Calculated properties

| formula | space group | case | experimental value | functional | remark | result |
|---|---|---|---|---|---|---|
| GaN covered by a-Al₀.₈Zr₀.₂O₁.₃₇N₀.₁₅ | - | - | - | r2SCAN with hybrid band edges | a learned potential made the glass; this method failed a lab check: barrier for electrons | electron barrier 2.125 eV |
| Ca4Mg3Ag | P4/mmm | - | - | r2SCAN | - | field gradient Vzz (Ag) -1.98 ×10²¹ V/m²; field gradient's asymmetry (Ag) 0.00 |
| Rb₂HfMoN₄ | I-4 | - | - | r2SCAN | - | energy above hull 8 meV/atom; cohesive energy 5.01 eV/atom; density 5.30 g/cm³; formation energy with spin-orbit coupling -0.933 eV/atom |
| PbEu2S3 | P-3m1 | - | - | r2SCAN+rVV10 | - | plasma frequency 0.45 eV; rms Fermi velocity 1.65 ×10⁵ m/s; resistivity times mean free path 514 ×10⁻¹⁶ Ω m²; lowest plasma frequency 0.27 eV; highest plasma frequency 0.52 eV; resistivity times mean free path along best axis 399 ×10⁻¹⁶ Ω m² |
| TiSn₃O₈ | Immm | - | - | r2SCAN | - | band edge's slope at 300 K (valence edge at a fixed lattice) 0.23 meV/K; band edge's zero point shift (valence edge at a fixed lattice) 220 meV; band edge's shift at 300 K (valence edge at a fixed lattice) 253 meV |
| R-niobium pentoxide | - | - | volume 14.64 Å³/atom (diffraction) | r2SCAN+D3(BJ)-ATM | - | volume 14 Å³ per atom |
| PdAs₂ (palladium diarsenide) | C2/c | - | - | HSE06 | - | theoretical smallest direct gap 0.943 eV |
| Mn₂CrSe₆ | C2/m | T = 300 K | - | r2SCAN+rVV10 | - | cubic forces at classical thermal displacements percent of harmonic 19; four phonon percent of heat carrying phonons scattering 6; tunnelling percent of conductivity 1 |
| Ca₂Ni₄InSb₃ | P-4m2 | - | - | r2SCAN | - | mean Bader basin volume (Ca) 14.1 Å³; mean Bader basin volume (Ni) 16.5 Å³; mean Bader basin volume (In) 21.1 Å³; mean Bader basin volume (Sb) 26.4 Å³ |
| Te₂Se | P3m1 | - | - | r2SCAN+D4 | - | barrier to sliding 2.52 meV/Å²; barrier to sliding, at the harder gap if there are two 2.52 meV/Å² |
| W₂NiIr | Pmm2 | - | - | r2SCAN | - | volume 14 Å³ per atom |
| Sr₂RhIrO₈ | P-1 | - | - | r2SCAN | - | shear modulus 38.1 GPa; Young's modulus 96.6 GPa; Poisson ratio 0.27; density 5.70 g/cm³; hydrostatic bulk modulus 59.7 GPa; universal anisotropy index 2.0 |